DFT results

According to r2SCAN, LiBeAlO<sub>3</sub> [R3m, no. 160] has an atomic volume of 8 Å³ per atom. According to r2SCAN+D3(BJ), WTiS<sub>3</sub>Te [P3m1, no. 156] has an atomic volume of 20 Å³ per atom. According to OFR2, Ni<sub>4</sub>VSi<sub>3</sub> [Cmm2, no. 35] has an atomic volume of 11 Å³ per atom. At the r2SCAN level, PdZn7 [Fm-3m] shows an atomic volume of 14 Å³ per atom. At the r2SCAN level, LaPt<sub>2</sub>CuAl [I-4m2, no. 119] shows an atomic volume of 19 Å³ per atom. According to PBEsol, ordered Si<sub>0.3</sub>Ge<sub>0.7</sub> [I-4m2, no. 119] (uniaxially strained by +2.4% along [100]) has an atomic volume of 22 Å³ per atom. According to PBEsol, Bi<sub>3</sub>InS<sub>6</sub> [P2<sub>1</sub>/m, no. 11] has an atomic volume of 24 Å³ per atom. At the r2SCAN level, Ba<sub>4</sub>SrGaAl<sub>5</sub> [P-6m2, no. 187] shows an atomic volume of 31 Å³ per atom. According to r2SCAN+rVV10, Ba<sub>4</sub>As<sub>2</sub>Te [I4<sub>1</sub>/amd, no. 141] has an atomic volume of 43 Å³ per atom. According to r2SCAN+U, PdCrSbO<sub>6</sub> [P4<sub>2</sub>nm, no. 102] has an atomic volume of 11 Å³ per atom. According to rigid-ion Morse (force field), SrCaSnO<sub>4</sub> [Pmc2<sub>1</sub>, no. 26] has an atomic volume of 14 Å³ per atom. According to r2SCAN, NaBaAlS<sub>3</sub> [Pnma, no. 62] has an atomic volume of 25 Å³ per atom. Experiment gives it a volume of 24.80 Å³/atom (296 K, diffraction). At the PBEsol level, Sr2Au [Pnnm] shows an atomic volume of 40 Å³ per atom. According to r2SCAN, Ta<sub>2</sub>O<sub>5</sub> [Cmmm, no. 65] has an atomic volume of 14 Å³ per atom. When Ta2O5 (Pmmm) is measured, the volume is 12.73 Å³/atom (diffraction). According to r2SCAN+U, Co<sub>4</sub>InO<sub>8</sub> [Cm, no. 8] has an atomic volume of 11 Å³ per atom. According to r2SCAN+rVV10, C<sub>10</sub>H<sub>12</sub>N<sub>2</sub>O<sub>5</sub>S [P2<sub>1</sub>, no. 4] has an atomic volume of 9 Å³ per atom. At the r2SCAN level, Sr<sub>3</sub>Be<sub>4</sub>Si<sub>4</sub>B<sub>4</sub>O<sub>21</sub> [P2<sub>1</sub>, no. 4] shows an atomic volume of 10 Å³ per atom. At the PBEsol level, Nb2Ni5Al [Pmmm] shows an atomic volume of 13 Å³ per atom. According to r2SCAN, apatite-type Ba<sub>5</sub>V<sub>3</sub>O<sub>12</sub>F has an atomic volume of 18 Å³ per atom. At the r2SCAN+D3(BJ) level, C<sub>2</sub>N<sub>2</sub>O<sub>6</sub>S<sub>2</sub> [C2/c, no. 15] (remark: doubtful) shows an atomic volume of 13 Å³ per atom. According to r2SCAN, ThUPt<sub>2</sub> [Pmmn, no. 59] has an atomic volume of 24 Å³ per atom. At the PBEsol level, Lu<sub>2</sub>AuZn [Pm, no. 6] shows an atomic volume of 21 Å³ per atom. According to HSE06, VCu<sub>3</sub>O<sub>6</sub> [Cmc2<sub>1</sub>, no. 36] has an atomic volume of 13 Å³ per atom. According to HSE06+D3, Ag<sub>2</sub>MgSiS<sub>4</sub> [I-4, no. 82] has an atomic volume of 21 Å³ per atom.